Calculated properties

Formula  Symmetry  Case  Theory  Remark  Highest zone-center phonon frequency [cm-1]  experiment
Rb4CdZnSn2  C2/m  -  r2SCAN  without LO-TO splitting  220  -
Y2PdAg  P4/mmm  -2% biaxial strain in the (110) plane  PET-OMat-S (machine-learned potential)  without LO-TO splitting  162  -
Cu4CaSrO6  P21/m  -  PBEsol  without LO-TO splitting  701  -
yttrium aluminum garnet (Al5Y3O12)  -  -  r2SCAN0  without LO-TO splitting  892  highest zone-centre phonon 857 cm⁻¹ (garnet, powder, 300 K, Raman spectroscopy)
ZrSn2S3Se3  P3m1  at 2 GPa  rVV10  without LO-TO splitting  319  -
GeSi11  P3m1  -  r2SCAN  without LO-TO splitting  509  -
LaK2RbBr6  R3  +0.5% biaxial strain in the (0001) plane  PBEsol  without LO-TO splitting  160  -
HgCuLiSiS4  I-4  -  PBEsol  without LO-TO splitting  511  -